Ca2CuGe3 (Fmmm, #69) by r2SCAN -> bulk modulus 64 GPa
pure-silica chabazite (silicon dioxide) (R-3m, #166) by r²SCAN+rVV10 -> bulk modulus 60 GPa; vs expt.: SiO2 (rutile type, P42/mnm): bulk modulus 313 GPa (single crystal, single-crystal XRD compression)
Zn6STe5 (P3m1, #156) by Stillinger-Weber (force field) -> bulk modulus 66 GPa
HfNb3Ga2N2 (P3m1, #156) by SevenNet-0 (machine-learned potential) -> bulk modulus 166 GPa
V6TeSe (Pm-3) by PET-OMat-S (machine-learned potential) -> bulk modulus 153 GPa
NiPtRh2O6 (R3, #146) by r²SCAN+U -> bulk modulus 231 GPa
BaNiGe3 (Cmcm, #63) by r2SCAN -> bulk modulus 71 GPa
TiFe2P2 (P-3m1, #164) by r2SCAN -> bulk modulus 120 GPa
LaGaN (R-3m, #166) by r2SCAN -> bulk modulus 96 GPa
YScAu4 (P4/mmm, #123) by r2SCAN -> bulk modulus 119 GPa
BaPtGa3 (I4mm, #107) by r2SCAN -> bulk modulus 71 GPa
CaMg2Sb2 (P-3m1, #164), external pressure of 6 GPa by PBEsol -> bulk modulus 66 GPa
ScNi2Al (Fm-3m, #225) by r²SCAN+rVV10 -> bulk modulus 148 GPa
Ti3Rh3Ge2Si (P-62m, #189) by r2SCAN -> bulk modulus 196 GPa
NiFe(PO4)2 (R3, #146) by r²SCAN+U -> bulk modulus 104 GPa
PtCuAl3 (P2_1/m, #11) by r2SCAN -> bulk modulus 129 GPa